Calculated properties

1. 4H-SiC, started as P63mc (form 2): PET-OMAD-S (machine-learned potential) V/N 10.4 Å3/atom [expt.: SiC (R3m): volume = 10.34 Å³/atom (diffraction)]
2. tetragonal LaZr₂Co₂ (I4/mmm, No. 139): r2SCAN V/N 20.4 Å3/atom
3. monoclinic Sn₂Ge₃S₂Te₃ (Cm, No. 8): r2SCAN V/N 27.3 Å3/atom
4. orthorhombic LaPd₁₀Cu₂ (Fmmm, No. 69): r2SCAN V/N 15.9 Å3/atom
5. trigonal AuInTe (P3m1, No. 156): r2SCAN+rVV10 V/N 24.7 Å3/atom
6. Sn3Sb2 (P-3m1): SCAN V/N 30.3 Å3/atom
7. orthorhombic perovskite NdInO₃: HSE06 V/N 13.6 Å3/atom
8. CuRhZrS4 (P4122): r2SCAN V/N 18.5 Å3/atom
9. hexagonal BaF₂ (P6̄2m, No. 189): r2SCAN V/N 17.8 Å3/atom [expt.: BaF2 (Fm-3m): volume = 19.86 Å³/atom (diffraction)]
10. monoclinic Ca₄Pd₄ZnHg (C2/m, No. 12): r2SCAN V/N 21.9 Å3/atom
11. NaBaHg6 (P-6m2): r2SCAN V/N 28.1 Å3/atom
12. TiSi3TaC5 (P3m1): GAM V/N 11.6 Å3/atom
13. rhombohedral CaSn₂P₂ (R3̄m, No. 166): r2SCAN+rVV10 V/N 24.2 Å3/atom
14. Cs2Pb(SeO3)2 (R-3m): r2SCAN V/N 20.6 Å3/atom
15. orthorhombic Hf₂TiN₃ (Immm, No. 71): r2SCAN V/N 11.0 Å3/atom
16. cubic La₄SnTe₃ (Pm3̄m, No. 221): r2SCAN+rVV10 V/N 34.2 Å3/atom